DFT results

With r2SCAN+SOC, we obtain for BaSn2 (space group P6/mmm) a V/N of 36.0 Å3/atom. Measurements on BaSn2 (P-3m1) find a volume of 34.65 Å³/atom (293 K, diffraction).
Calculations on AlGaAsSb (space group R3m, No. 160) (-1% biaxial strain in the (0001) plane) with PET-OMat-S (machine-learned potential) yield a V/N of 26.6 Å3/atom.
Calculations on Ru6WSi5 (space group Cmmm, No. 65) with PET-OMat-S (machine-learned potential) yield a V/N of 13.2 Å3/atom.
Calculations on VSnPt2Se6 (space group Pmn2_1, No. 31) with r2SCAN+rVV10 yield a V/N of 21.8 Å3/atom.
Calculations on In2CaTlBr5 (space group Cmc2_1, No. 36) with r2SCAN+rVV10 yield a V/N of 35.4 Å3/atom.
Calculations on Ca2LaTaO6 (space group R-3) (at 5 GPa) with MACE-MPA-0 (machine-learned potential) yield a V/N of 14.3 Å3/atom.
Calculations on V4Li3B10F2 (space group R-3m, No. 166) with r²SCAN yield a V/N of 8.2 Å3/atom.
With r2SCAN+U, we obtain for KNaPu2Br8 (space group P2/m) a V/N of 36.6 Å3/atom.
Calculations on Ca2Rh3Pt2B4 (space group Fmmm) with SevenNet-0 (machine-learned potential) yield a V/N of 14.3 Å3/atom.
Calculations on NbGeO4 (space group Cmmm, No. 65) with BEEF-vdW yield a V/N of 11.0 Å3/atom.
With N12, we obtain for Mg4PdAg (space group P4/mmm) a V/N of 18.3 Å3/atom.
With GGA-PBEsol, we obtain for Zr12AlGaO2 (space group R-3) (+1% biaxial strain in the (0001) plane) a V/N of 19.3 Å3/atom.
Calculations on AgBiOTe (space group P4/nmm) with r²SCAN yield a V/N of 21.2 Å3/atom.
Calculations on InAgKF6 (space group C2, No. 5) with r²SCAN yield a V/N of 17.7 Å3/atom.
With r2SCAN+D4, we obtain for Cd(NH3)F2 (space group R3m) a V/N of 9.7 Å3/atom.
Calculations on Fe3RuTi4 (space group I4/mmm, No. 139) (I4/mmm order with 50% unlike pairs) with r²SCAN yield a V/N of 13.2 Å3/atom.